Computed values

## Si, (111) facet, top layer Si, then Si, from the bulk band edges
r²SCAN results
surface ionisation energy: 5.07 eV
experiment: surface ionisation energy = 5.1 eV ((111) face)

## AgCoF₆ (P-1), (12-1) facet, top layer 0.5 F (out of AgCoF₂), then 0.5 F (out of 2 F), 0.5 F (out of 2 F), half a plane of AgCoF₂, 1.5 F (out of 2 F), 1.5 F (out of 2 F), AgCoF₁.₅ (out of AgCoF₂) and 2 F, from the bulk band edges
r2SCAN+U+rVV10 results
surface ionisation energy: 9.61 eV

## NaAuC2 (P4/mmm), (110) surface, 10.5 Å film
DFT-LDA results
surface ionisation energy: 5.65 eV

## Ba₅Bi₂O₉(O₂) (C2), (001) facet, top layer half a plane of O, then Ba, O and 2 O, from the bulk band edges
r²SCAN results
surface ionisation energy: 3.23 eV

## K₂HgO₂ (I4/mmm), (001) facet, top layer K, then O, from the bulk band edges
r²SCAN results
surface ionisation energy: 3.17 eV

## La₂AgF₈ (C2/m), (010) facet, top layer F, then La, from the bulk band edges
HSE results
surface ionisation energy: 8.28 eV

## ZnBeSe2 (Cm), (30-1) surface, ending in Zn2Be2Se3 over Se, from the bulk band edges
r²SCAN results
surface ionisation energy: 6.00 eV

## Sr3PdIrO6 (C2/c), (110) surface, ending in O over Sr, from the bulk band edges
r²SCAN results
surface ionisation energy: 3.57 eV

## Sr3SnS4 (I4/mmm), (100) surface, ending in Sr3SnS4 over Sr3SnS4, from the bulk band edges
r2SCAN+rVV10 results
surface ionisation energy: 3.59 eV

## In₂Si₂O₇ (C2/m), (010) facet, top layer In, then 2 O, from the bulk band edges
r²SCAN results
surface ionisation energy: 7.10 eV

## orthorhombic CsCaI₃ (Pnma), (010) facet, top layer half a plane of CsI, then I, from the bulk band edges
r2SCAN+rVV10 results
surface ionisation energy: 5.96 eV

## ScIn3Ti2Se10 (C2/m), (001) surface
r2SCAN+rVV10 results
surface ionisation energy: 5.28 eV

## SrTe (P6₃/mmc), (11-20) facet, film thickness 11.5 Å
vdW-DF2 results
surface ionisation energy: 4.47 eV

## Y₂IrO₆ (P2₁/c), (010) facet, top layer O, then O and Y, from the bulk band edges
HSE results
surface ionisation energy: 7.16 eV

## SnTe2 (Pa-3), (110) surface, 5.3 Å film
r²SCAN results
surface ionisation energy: 4.95 eV

## PbCu₂SiS₄ (P3₂21), (10-10) facet
r²SCAN results
surface ionisation energy: 4.93 eV